DFT results

Zn7AuCu5 (space group Imm2, No. 44) by r2SCAN => DOS(EF) 0.25 per eV per atom
Zn7Cu2Ca3 (space group R-3m, No. 166) by r2SCAN => electric field gradient Vzz at Cu -1.66 ×10²¹ V/m², (Vxx − Vyy)/Vzz at the Cu site 0.00, magnitude of the Cu quadrupole coupling constant 8.81 MHz, highest pure quadrupole resonance frequency of copper 4.41 MHz
ZnLa2Te (space group Cmcm, No. 63) by r2SCAN+rVV10 => La 5d projected DOS at the Fermi level (states/eV per La atom) 0.85, La 4f projected DOS at the Fermi level (states/eV per La atom) 0.11, Zn 3d projected DOS at the Fermi level (states/eV per Zn atom) 0.009, Te 5s projected DOS at the Fermi level (states/eV per Te atom) 0.008, Te 5p projected DOS at the Fermi level (states/eV per Te atom) 0.078
LaCu3Ni4O12 (space group Im-3) by HSE06 => theoretical energy band gap 0.00 eV
VKO3 (space group Pbcm, No. 57) by RPBE => volume per atom 18.6 Å^3/atom; vs lab value: volume 15.87 Å³/atom (diffraction)
MoNaRb2OF5 (space group Fmm2, No. 42) by r2SCAN+U => energy above the convex hull 48 meV/atom, density ρ 4.20 g/cm³
NiMnLaSi2 (space group I-4m2, No. 119) by r2SCAN => shear modulus 67.6 GPa, elastic modulus (E) 168 GPa, Poisson ratio (ν) 0.25, density ρ 5.92 g/cm³, K 110 GPa, universal elastic anisotropy (AU) 0.18
CdAlSbTe (space group R3m), (11-20) surface, ending in CdAlSbTe over CdAlSbTe, from the bulk band edges by HSE06 => CBM depth below vacuum 3.59 eV